First-principles data

Calculations on Mo₃C₂ (Fddd) with r²SCAN yield a mean atomic volume of 11.6 A^3/atom.
Calculations on beta-MgMoO₄ with HSEsol yield a mean atomic volume of 13.1 A^3/atom. In experiments on it, the volume is 13.23 Å³/atom (293 K, diffraction).
Calculations on GaAl4AsSb4 (Imm2) (at 2 GPa) with PBEsol yield a mean atomic volume of 27.0 A^3/atom.
Calculations on rhombohedral LaGaO₃ with r2SCAN+D3(BJ) yield a mean atomic volume of 11.7 A^3/atom. In the lab, it shows a volume of 11.91 Å³/atom (diffraction).
With r2SCAN+U, we obtain for MgTi₈O₁₆ (P1) a mean atomic volume of 10.8 A^3/atom.
With r2SCAN+rVV10, we obtain for CsAgAu₂Se₂ (C2/m) a mean atomic volume of 29.7 A^3/atom.
With SevenNet-0 (machine-learned potential), we obtain for BaSrCuO₂Se (I4/mmm) a mean atomic volume of 19.7 A^3/atom.
Calculations on Fe₂Be₁₇ (R3̄m) with r²SCAN yield a mean atomic volume of 8.2 A^3/atom.
Calculations on YAuGeS₃ (Pnma) with r²SCAN yield a mean atomic volume of 22.5 A^3/atom.
Calculations on MoCuNi2 (I4/mmm) with rev-vdW-DF2 yield a mean atomic volume of 12.0 A^3/atom.
Calculations on BaSrCa2S8 (P2) with SOGGA yield a mean atomic volume of 24.3 A^3/atom.
With rev-vdW-DF2, we obtain for Se3Te2 (Cc) (+2.4% biaxial strain in the (001) plane) a mean atomic volume of 36.0 A^3/atom.
Calculations on BiRhSe (P213) with r2SCAN+rVV10 yield a mean atomic volume of 21.0 A^3/atom.
Calculations on NiCu₆ (C2/m) with GFN1-xTB (tight binding) yield a mean atomic volume of 13.7 A^3/atom.
With r2SCAN+D3(BJ), we obtain for Nb₅Te₂ (I4/mmm) (biaxially strained by +2% in the (001) plane) a mean atomic volume of 21.4 A^3/atom.
Calculations on In2BiTe (R-3m) with optB86b-vdW yield a mean atomic volume of 30.4 A^3/atom.
Calculations on CsTlBr₂ (R3̄m) with r²SCAN yield a mean atomic volume of 42.7 A^3/atom.
With r²SCAN, we obtain for La₂Rh₃Sn (R3̄m) a mean atomic volume of 20.5 A^3/atom.
With r²SCAN, we obtain for CoPt₃Ni₂Cu₂Al₈ (I4mm) a mean atomic volume of 13.1 A^3/atom.
Calculations on CsGaTe₂ (I4̄2d) with r²SCAN yield a mean atomic volume of 40.1 A^3/atom. In experiments on CsGaTe2 (C2/c), the volume is 38.40 Å³/atom (diffraction).
With PET-MAD-S 1.6 (machine-learned potential), we obtain for InAl₂As₃ (Imm2) (biaxially strained by -1.2% in the (001) plane) a mean atomic volume of 24.3 A^3/atom.
With r2SCAN+rVV10, we obtain for CdC₆O₄Cl₂·3H₂O (C2/c) a mean atomic volume of 10.9 A^3/atom. In the lab, it shows a volume of 11.47 Å³/atom (293 K, diffraction).
With r2SCAN+U, we obtain for a random alloy of Sr₂Mo₀.₇₅Ru₀.₂₅O₄ (I4/mmm) (remark: One of its two starts of the spins gave no result, and may have been far lower, so its energies are only upper limits) a mean atomic volume of 14.2 A^3/atom.
With r²SCAN, we obtain for ScFe2CoC (P4/mmm) a mean atomic volume of 11.8 A^3/atom.
With SevenNet-l3i5 (machine-learned potential), we obtain for Rh4CuAl3 (R-3m) a mean atomic volume of 13.4 A^3/atom.
With r²SCAN, we obtain for NbO₂ (P2₁/c) a mean atomic volume of 11.7 A^3/atom. In experiments on NbO2 (I41/a), the volume is 11.71 Å³/atom (diffraction).
Calculations on Ca₇TiN₆ (Ibam) with r²SCAN yield a mean atomic volume of 16.4 A^3/atom.
Calculations on AcScO₃ (R3̄c) with r2SCAN+rVV10 yield a mean atomic volume of 13.7 A^3/atom.
With HSE06+D3, we obtain for CS2 (Cmce) (at 0.5 GPa) a mean atomic volume of 26.7 A^3/atom.
Calculations on VSn (P6/mmm) with PET-OMat-S (machine-learned potential) yield a mean atomic volume of 19.9 A^3/atom.
With r²SCAN, we obtain for Ca₂CuCoN₂ (Pmmm) a mean atomic volume of 15.0 A^3/atom.
Calculations on K₂PtICl₃ (Amm2) with r2SCAN+rVV10 yield a mean atomic volume of 30.2 A^3/atom.